DFT results

## Tl5ICl8 (I-4)
r2SCAN+rVV10 results
calculated direct band gap with SOC: 1.41 eV

## RhPdMnS4 (Imma, #74)
DFT (r2SCAN) results
Fermi-level density of states: 0.52 per eV per atom

## BaAg2SnSe4 (Ama2)
DFT (r2SCAN) results
r2SCAN gap without SOC: 1.03 eV
expt.: BaAg2SnSe4 (I222): band gap 1.42 eV (298 K, diffuse reflectance)

## Zn6PdHf2 (P-3m1, #164)
DFT (r2SCAN) results
reflectance at a wavelength of 450 nm: 50 %
reflectance at a wavelength of 550 nm: 55 %
reflectance at a wavelength of 633 nm: 60 %
reflectance at a wavelength of 650 nm: 61 %

## Ca3MoO6 (R-3)
DFT (r2SCAN) results
effective mass of electrons: 2.50 m_0

## spinel Co2NiS4
DFT (r2SCAN) results
average volume per atom: 14.3 Å³ per atom

## CoF3 (C2/m, #12)
hybrid DFT (HSE06) results
largest magnitude of the magnetisation integrated over one Co-centred atomic sphere: 3.15 Bohr magnetons
largest magnitude of the magnetisation integrated over one F-centred atomic sphere: 0.20 Bohr magnetons
expt.: CoF3 (R-3c): ordered moment 4.4 μB (for Co, 4.2 K)

## SnBa4SbO (Cmcm, #63)
r2SCAN+rVV10 results
bulk modulus of elasticity: 33.7 GPa